Computed values

At the r2SCAN+rVV10 level, SrAuAs in P6_3/mmc, hexagonal shows a V/N of 24.3 Å^3/atom.

At the LDA level, TaZr2Te6 in P-3m1, trigonal shows a V/N of 27.0 Å^3/atom.

Measurements on Tl4Ta2Se11 (P-1) find a volume of 28.08 Å³/atom (diffraction). At the r2SCAN+rVV10 level, Tl4Ta2Se11 in P-1, triclinic shows a V/N of 28.1 Å^3/atom.

According to r2SCAN, MgHgS2 in R-3m, rhombohedral has a V/N of 24.1 Å^3/atom.

At the GFN1-xTB (tight binding) level, Al4BAs5 in I-4m2, tetragonal shows a V/N of 19.8 Å^3/atom.

At the r2SCAN level, a random mixed crystal of CdGe0.875Si0.125P2 in I-42d, tetragonal shows a V/N of 22.3 Å^3/atom.

According to r2SCAN+U, Co2Ga2TiO8 in C2/m, monoclinic has a V/N of 10.5 Å^3/atom.

At the r2SCAN level, La13Sc3 in Amm2 shows a V/N of 35.7 Å^3/atom.

According to GAM, ThCuPO in P4/nmm, tetragonal ((110) in-plane biaxial strain of +2%) has a V/N of 16.1 Å^3/atom.

At the Stillinger-Weber (force field) level, Hg3ZnS2Se2 in P3m1, trigonal (uniaxially strained by +0.5% along [1-100]) shows a V/N of 25.2 Å^3/atom.

At the SevenNet-0 (machine-learned potential) level, Ba2Mg3Ge in R-3m shows a V/N of 30.0 Å^3/atom.

According to EAM (force field), Co8PdPtNi4 in Pm, monoclinic has a V/N of 11.7 Å^3/atom.

Experiment gives ZnAs2 (P21/c) a volume of 23.29 Å³/atom (diffraction). At the r2SCAN level, ZnAs2 in P-3m1, trigonal shows a V/N of 18.9 Å^3/atom.

According to r2SCAN, PaB12 in P6_3/mmc, hexagonal has a V/N of 8.1 Å^3/atom.

At the r2SCAN level, Cs2HgClBr3 in Immm, orthorhombic shows a V/N of 38.9 Å^3/atom.

According to HSE06, Ba2SrMg3O6 in C2, monoclinic has a V/N of 16.3 Å^3/atom.

At the r2SCAN level, Ta5GaB2 in I4/mcm, tetragonal shows a V/N of 14.3 Å^3/atom.

At the PBEsol level, CaVO2H in P4/mmm shows a V/N of 10.1 Å^3/atom.

According to r2SCAN, Sr2CaPd in Pnma, orthorhombic has a V/N of 36.8 Å^3/atom.

At the HSE06 level, Mg6Se5S in C2/m, monoclinic shows a V/N of 19.9 Å^3/atom.

According to r2SCAN, Ba3SrCl4F4 in P4mm, tetragonal has a V/N of 22.5 Å^3/atom.

At the WC level, Ga2AlN2P in Imm2, orthorhombic shows a V/N of 14.0 Å^3/atom.

At the r2SCAN+rVV10 level, Ba2CaLa5Ga12 in R-3m shows a V/N of 27.6 Å^3/atom.

According to r2SCAN, YSc2Ag4Si4 in Immm, orthorhombic has a V/N of 18.0 Å^3/atom.